According to r²SCAN, ThCoAs in P3̄m1 has a formation energy of -0.91 eV per atom.

According to r²SCAN with HSE06 band edges, Co on Ti's site in tetragonal BaTiO3 in P4mm (remark: By its imaginary polar vibration the perfect crystal would distort at 0 K, and these numbers are for the undistorted form) has a no. of unpaired electrons for defect charge +2 of 3, a no. of unpaired electrons for defect charge -1 of 4, a no. of unpaired electrons for defect charge -2 of 3 and a no. of unpaired electrons for defect charge -3 of 2.

According to r²SCAN+rVV10, recoil-free γ-ray resonance absorption by tin-119 in LaSn₂Te₄ in Cmcm has a chemical isomer shift of tin relative to SnO₂ or CaSnO₃ of 3.18 mm/s, a tin quadrupole splitting Δ of 0.69 mm/s, a V_zz at the Sn nucleus of -8.25 ×10²¹ V/m² and a tin electric field gradient (EFG) asymmetry parameter of 0.20.

Experimentally, Hg3AsS4Br (P63mc) has a band gap of 2.43 eV (optical absorption). At the LC-ωPBE level, Hg₃AsS₄Br in P6₃mc (on the r2SCAN structure) shows a calculated E_gap of 7.20 eV.

At the r²SCAN level, the (101) face of Ti₆Al₂N in I4/mmm shows a work function of 4.22 eV.

At the r²SCAN+U level, the (01-12) surface of FeAlF6 in R-3 (ending in F over 2 F) shows a calculated E_g,surf of 2.43 eV.

At the r²SCAN level, LaSc₂In₂ in P4/mbm shows a Drude plasma frequency of 2.87 eV, a Fermi-surface rms average of v_F of 3.17 ×10⁵ m/s, a product of resistivity and mean free path of 21.3 ×10⁻¹⁶ Ω m², a lowest Drude plasma frequency of 2.07 eV, a max. plasma freq. of 4.02 eV and a best-axis ρλ of 13.0 ×10⁻¹⁶ Ω m².

At the r²SCAN level, ZrPt₄Al₃ in R3̄m shows a Drude plasma frequency of 4.57 eV, a Fermi-surface rms average of v_F of 6.41 ×10⁵ m/s, a product of resistivity and mean free path of 17.1 ×10⁻¹⁶ Ω m², a lowest Drude plasma frequency of 3.90 eV, a max. plasma freq. of 4.88 eV and a best-axis ρλ of 15.6 ×10⁻¹⁶ Ω m².

At the r²SCAN+rVV10 level, SnIn2Se4 in R3m (R3m order with 30% unlike pairs) shows an electronic density of states near the Fermi level (within about 0.4 eV) of 0.159 states/eV per atom and a relative energy vs. the R3̄m ordering with 40% heteroatomic pairs of -0.102 meV atom⁻¹.

At the HSE06 level, the (100) face of BaAg₂GeS₄ in I4̄2m (top layer 2 S, then BaAg₂Ge, from the bulk band edges) shows a surface electron affinity of 3.89 eV.

According to r²SCAN+rVV10, Sc2OsSi in F-43m has an average volume per atom of 15.8 Å³ per atom.

At the r²SCAN+rVV10 level, Pmc21 AlInN2(100) [wurtzite (11-20)] on R-3 CaSnF6(01-12) shows a W_sep of 2.28 J/m^2, a shortest interatomic distance across the interface of 1.75 Å and an interface dipole potential of -0.44 eV.

According to r²SCAN + SOC, Ti₃Co₂Zn in P4/mmm has a cobalt orbital moment m_orb for S ∥ c of 0.040 μ_B and a Co orbital magnetic moment (spin quantization axis along a) of 0.040 μ_B.

At the r²SCAN level, the (101̄1) face of CaGa₂As₂ in R3̄m (top layer a half-occupied layer of Ca, then As) shows a specific surface energy of 0.84 J/m^2.

According to r²SCAN, a Ti₃La gate electrode on a-HfO₂ (remark: a learned potential made the glass) has a separated-electrode WF of 2.832 eV and an unrelaxed W_ad of 3.088 J/m^2.

According to PBEsol+SOC, elpasolite Rb₂NaCuF₆ has a largest single-site spin moment (m_max) of 1.072 μ_B and a largest single-atom μ_orb (magnitude) of 0.096 μ_B.

At the r²SCAN level, Mn₃ZnN antiperovskite shows an elastic shear modulus of 79.1 GPa, a Young modulus of 198 GPa, a Poisson ratio of 0.25, a D_calc of 6.62 g cm⁻³, a B of 132 GPa and an A^U of 0.00.

At the BLYP level, TiFe₃Al₂ in P4/mmm shows an electronic density of states near the Fermi level (within about 0.2 eV) of 0.941 states/eV per atom, a spin polarization near E_F of -49.65 % and a largest single-site spin moment (m_max) of 0.921 μ_B.

At the r²SCAN + SOC level, conduction electrons in CsRb₂PdF₅ in P4/mbm (remark: The electrons are so heavy that they may hop rather than move in bands, which the calculation assumes) shows an absolute Seebeck coefficient S(T = 900 K) at doping level N = 1e+18 cm⁻³ of -801 uV/K, an absolute Seebeck coefficient S(T = 900 K) at doping level N = 1e+19 cm⁻³ of -603 uV/K, an absolute Seebeck coefficient S(T = 900 K) at doping level N = 1e+20 cm⁻³ of -404 uV/K and an absolute Seebeck coefficient S(T = 900 K) at doping level N = 1e+21 cm⁻³ of -198 uV/K.

According to r²SCAN, Ac3ZnGe in C2/m has a net magnetization of 0.13 μB per atom.

According to HSE06+D3(BJ), 1T-NbTe₂ has a min. optical phonon freq. at Γ (imag. as negative) of 122.4 cm-1.

In the lab, ZrMo2O8 (ε) shows a bulk modulus of 74 GPa. At the r²SCAN level, monoclinic ZrMo₂O₈ in C2/c shows a dω_max/dP of -0.5 cm-1/GPa, a mode Grüneisen parameter γ(ω_max) of -0.04 and a bulk modulus of elasticity of 95 GPa.

According to r²SCAN, Ce₂ONS in P3m1 has a formation energy of -2.68 eV per atom.

At the r²SCAN level, ZnSnF₆ in Fm3̄m shows a DOS effective mass m_d* of the conduction band of 0.46 m_0, an effective conduction band density of states (300 K) of 7.9e+18 cm^-3, a hole mass of 1.5 m_0, a valence-band density-of-states effective mass of 9.1 m_0, a N_v at 300 K of 6.9e+20 cm^-3 and an energy separation between the two highest valence bands of 0.00 eV.

At the r²SCAN level, the (111̄) face of Cu₂B₂SeS₃ in C2 (top layer S, then Cu, from the bulk band edges) shows a VBM depth below vacuum of 5.19 eV.

At the HSE06 level, a Cl substitutional on Te in Zr₆CuTe₂ in P31m (1 in 12) shows an electronic density of states near the Fermi level (within about 0.4 eV) of 0.451 states/eV per atom.

According to r²SCAN, Sc2S2Te in P-3m1 has a min. optical phonon freq. at Γ (imag. as negative) of 76.37 cm-1, an orientation-averaged phonon thermal conductivity at 300 K of 1.707 W/(m K), an in-plane (⊥ c) lattice thermal conductivity at 300 K of 1.608 W/(m K), a lattice thermal conductivity in the c direction at 300 K of 1.904 W/(m K) and an average lattice thermal conductivity of the isotopically pure crystal at 300 K of 1.714 W/(m K).

At the r²SCAN level, BaLu2O4 in Pnma (at 600 K) shows a median mean free path of heat-carrying phonons of 19 nm, a median group velocity v_g of the heat carriers of 2.5 km/s and a median phonon scattering time for heat-carrying modes of 6.4 ps.

According to rev-vdW-DF2, Se₂S in P2₁ (remark: doubtful: it relaxed to a cell whose proportions differ from the given one's by over 8%) has an average volume per atom of 25.7 Å³ per atom.

According to r²SCAN+rVV10, CsNdS₂ in P6₃/mmc (remark: without LO-TO splitting) has a highest optical phonon frequency at Γ of 280 cm-1.

At the r²SCAN level, the (100) surface of SrCa(O2)2 in C2/m (ending in O over O and SrCa) shows a Δz of surface O (positive away from the slab center) of 0.01 Å.

At the r²SCAN level, Sr₂LaMg₉ in R3̄m shows an interband ε_2 at 3 eV of 8.0 and an interband ε_2 at 5 eV of 2.2.